Within RPA+ on HSE06's orbitals, bromine interstitial migration in zinc blende ZnSe (1+ charge state) (remark: this method missed its lab check) is found to have a migration energy Em for 3D transport of 0.68 eV.

CuRhO₂ [R3̄m] (temperature: 300) was studied in Boltzmann equation in PET-OMat, on a structure that the potential relaxed and DFT didn't, where its average lattice thermal conductivity at 300 K from the Boltzmann transport equation with a machine-learned potential equals 27.53 W/m·K, its largest principal value of the lattice thermal conductivity tensor at 300 K (machine learning interatomic potential, phonon BTE) equals 28.06 W/m·K, its min. principal κL (300 K, BTE, MLIP) equals 26.46 W/m·K, its lattice thermal conductivity anisotropy ratio κ_max/κ_min at 300 K (BTE, machine-learned potential) equals 1.06, its average lattice thermal conductivity without isotope scattering at 300 K from the Boltzmann transport equation with a machine-learned interatomic potential equals 27.86 W/m·K and its mean relative phonon linewidth at 300 K (BTE, machine-learning potential) equals 7.18 %.

Within r²SCAN, Rh2Pt9Ag [P4/mmm] is found to have a partial DOS of Rh 4d states at EF per eV and Rh atom of 1.80, a partial DOS of Pt 5d states at EF per eV and Pt atom of 1.30 and a partial DOS of Ag 4d states at EF per eV and Ag atom of 0.15.

Within r2SCAN+rVV10 with HSE06 band edges, F-43m CdSe(110) on Immm LiC(011) is found to have a valence band offset Ev(CdSe) − Ev(LiC) of 1.76 eV and a conduction band offset Ec(CdSe) − Ec(LiC) of -1.49 eV.

Within r2SCAN+rVV10, CsEu₂Cl₅ [I4/mcm] is found to have an average electron effective mass of 1.00 m₀.

Within WC, HfSnS4 [Pnc2] (remark: doubtful: it includes the strain energy of another functional's geometry) is found to have a formation enthalpy of -0.9 eV/atom.

Within r²SCAN, Ti₄Co₃Cu [Pmmm] is found to have a real part of the dielectric function at 633 nm of 8.8 and a dielectric loss factor ε″ at 633 nm wavelength of 16.

Within PBEsol, Hg₂Cd₂Se₂TeS [P1] (remark: without LO-TO splitting) is found to have a highest-frequency Γ mode without LO–TO splitting of 258 cm-1.

Te in place of Ge at the interface of GeO2 on Ge(001) (1.55×10¹⁴ per cm²) was studied in r²SCAN (remark: energies inside the oxide are probably several eV too high; a lone dopant may differ; an idealized interface; this method failed its lab check), where its ΔE vs. main interface site (Ge site, Ge interior) equals 1.58 eV, its substitutional dopant energy in the sixth germanium atomic layer from the interface, referenced to the primary interface site equals 1.60 eV, its dopant energy on the Ge lattice site in the third Ge atomic layer from the interface, relative to the primary interface site equals 0.83 eV, its energy at the substitutional site in the second Ge atomic layer relative to the main interface site equals 0.00 eV, its substitutional impurity energy in the first atomic plane of germanium, referenced to the principal interfacial site equals 1.41 eV and its energy of the dopant on an interfacial O site with respect to the main interface site equals 0.03 eV.

Within r²SCAN, VNiAs2 [Pnma] is found to have an unscreened intraband plasma energy of 2.66 eV, a minimum unscreened ħω_p over polarizations of 2.20 eV, an energy of the lowest plasmon mode of 20.87 eV, a percentage of solar radiation absorbed by an opaque slab of 47 %, a visible light transmission (VLT) through a 10 nm film of 22 % and a hyperbolic bandwidth of 0.00 eV.

BaCoTeO6 [C2] was studied in r2SCAN+U, where its hole effective mass at 4° from [101̄] equals 6.1 m₀, its hole effective mass along the b axis equals 11 m₀ and its hole effective mass at 12° from [101] equals 12 m₀.

Within PBEsol, L12 Fe₃Ge (uniaxial strain ∥ [111]: -1%) is found to have an electronic DOS in a window of about ±0.2 eV centered on the Fermi energy of 0.771 states/eV per atom, an average vF of 2.369 10⁵ m/s, a spin polarization P close to the Fermi level of -63.55 %, a largest local magnetic moment (spin contribution) of 2.134 μ_B, a ΔE vs. the undeformed cell of 1.083 meV per atom and an applied uniaxial stress (σ > 0 for tension) of -3.014 GPa. In the lab, unstrained Fe3Ge (Pm-3m) shows an ordered moment of 2.2 μB (for Fe, by magnetisation measurements).

Within r²SCAN, MgCu2In [P63/mmc] is found to have an electronic density of states at the Fermi level N(EF) of 0.27 per eV per atom.

Within r²SCAN, Sc₂WN₄ [Fd3̄m] is found to have a bulk modulus B of 214 GPa.

Within r2SCAN with the gap of HSE06, with independent particles, LaZrTa3O11 [C2] is found to have a largest principal refractive index in the long-wavelength limit of 2.09 and a single-oscillator energy E0 of 8.9 eV.

Within r²SCAN, Ag₅In [R32] is found to have an a-axis lattice constant of 5.089 Å, a c-axis lattice parameter of 14.41 Å, a density of 10.08 g cm⁻³ and a mean distance to the closest neighbouring atom of 2.934 Å.

PdPtCl6 [C2/m] was studied in r2SCAN+rVV10, where its mean Bader atomic volume of palladium equals 15.8 Å^3, its mean Bader atomic volume of platinum equals 14.6 Å^3 and its mean Bader atomic volume of chlorine equals 24.8 Å^3.

BaSb₂Se₄ [P2₁/c] was studied in r2SCAN+rVV10, where its ratio of bulk to shear moduli (K/G) equals 2.01, its longitudinal wave speed cL equals 3.02 km s⁻¹, its vt equals 1.65 km s⁻¹, its mean sound velocity vm equals 1.84 km s⁻¹, its ΘD equals 178 K and its theoretical minimum κL equals 0.37 W/m·K.

Within r²SCAN, NaFeSe₂ [C2/c] is found to have an atomic volume of 25 A^3/atom.

YNb2Al4 [I4/mmm] was studied in PBEsol, where its bulk modulus B equals 119 GPa.

Na₃Ba₃AsSb₂ [P6̄2m] was studied in PET-OMat-S (machine-learned potential), where its lowest zone-center optical phonon frequency (negative if imaginary) equals 65.31 cm-1.

Within HSE06, SnGe6Si [P-42m] is found to have a magnetic moment per atom of 0.0 Bohr magnetons per atom.

Within HSE06, the arsenic self-interstitial in sodium thioarsenite [P2₁3] is found to have a (+/0) defect level above the top of the valence band of 1.67 eV, a (+/0) defect level below the bottom of the conduction band of 1.77 eV, a (0/-) defect level above the top of the valence band of 2.35 eV and a (0/-) defect level below the bottom of the conduction band of 1.09 eV.

La₆Ge₂TeSe₃ [C2/m] was studied in r2SCAN+rVV10, where its centroid of the occupied Se 4p PDOS (EF = 0) equals -4.03 eV.

Within r²SCAN, SrCaPt2Ga4 [Amm2] is found to have a ħω_p of 4.43 eV, a root-mean-square Fermi velocity of 6.28 ×10⁵ m/s, a ρ0λ product of 16.5 ×10⁻¹⁶ Ω m², a minimum plasma energy ħω_p of 3.68 eV, a largest principal plasma frequency of 5.16 eV and an electrical resistivity times electron mean free path (ρ·λ) for transport along the best axis of 12.4 ×10⁻¹⁶ Ω m².

Bi₃SbSeTe₅ [R3m] ((0001) in-plane biaxial strain of +3%) was studied in HSE06+D3, where its computed electronic band gap equals 0.6 eV.

Within r²SCAN, TlBO2 [P41] is found to have an energy offset between the first and second valence bands of 0.00 eV.

Within r²SCAN, RbNaMgO₂ [C2/c] is found to have an atomic volume of 16 A^3/atom.

La₂RhIr₃Si₄ [P4̄m2] was studied in r²SCAN (remark: metallic, and in good metals electrons carry most of the heat), where its ratio of bulk to shear moduli (K/G) equals 1.46, its longitudinal wave speed cL equals 5.32 km s⁻¹, its vt equals 3.19 km s⁻¹, its mean sound velocity vm equals 3.52 km s⁻¹, its ΘD equals 403 K and its theoretical minimum κL equals 0.96 W/m·K.

Pd₃S₈ [R3̄] was studied in r²SCAN, where its electron–phonon coupling constant λ equals 0.45, its proportion of the total e-ph coupling strength λ carried by the three lowest-lying branches equals 19 %, its Tc equals 0.69 K, its superconducting critical temperature Tc (anisotropic calculation) equals 0.69 K, its Tc (McMillan) equals 0.84 K and its Allen–Dynes Tc equals 0.86 K.

Hf2ZrSeTe5 [P3m1] (at 4 GPa) was studied in rVV10, where its lowest zone-center optical phonon frequency (negative if imaginary) equals 27.01 cm-1.

Within PBEsol, the (10-11) surface of Ni3InGa2 [P6/mmm] (no spin) is found to have a WF of 4.4 eV.